[r²SCAN] PbHBrF2 (P21/m, #11): average electron effective mass = 0.58 m_0
[r²SCAN] SnPt2Mg2 (Immm, #71): Drude plasma energy ħΩ_p = 6.25 eV, v_F,rms = 8.77 ×10⁵ m/s, figure of merit ρ_0λ = 11.8 ×10⁻¹⁶ Ω m², lowest plasma frequency ω_p = 4.68 eV, maximum Drude plasma frequency = 8.21 eV, figure of merit ρλ along the optimal transport axis = 7.76 ×10⁻¹⁶ Ω m²
[r²SCAN] UNi2Si2 (I4/mmm): width of the hyperbolic frequency range = 0.00 eV, interband ε_2 averaged over 800–2500 nm = 36
[r2SCAN+rVV10 with HSE06 band edges] beta-gallium(II) sulfide (P63/mmc, #194), point defect P_S: no. of unpaired electrons for defect charge 0 = 1, no. of unpaired electrons for defect charge -1 = 0.00
[HSE] ZnAs2 (zinc diarsenide) (I4122, #98): computed minimum direct band gap = 1.55 eV, computed band gap with SOC = 1.08 eV [measured: ZnAs2 (P21/c): band gap 0.9 eV (298 K); ZnAs2 (monoclinic, P21/c): band gap 1.05 eV (exciton optical spectroscopy)]
[r²SCAN] Cs2S2O8 (cesium persulfate) (P21/c, #14): shortest S–O distance = 1.44 Å, nearest-neighbour O–O distance = 1.49 Å, shortest Cs–O distance = 3.09 Å
[r²SCAN] InZn2SiAs4 (I-42m, #121): bulk elastic modulus = 68 GPa
[r²SCAN] Zr3Sc5 (Cmmm, #65): 450 nm reflectance = 51 %, 550 nm reflectance = 52 %, 633 nm reflectance = 55 %, 650 nm reflectance = 56 %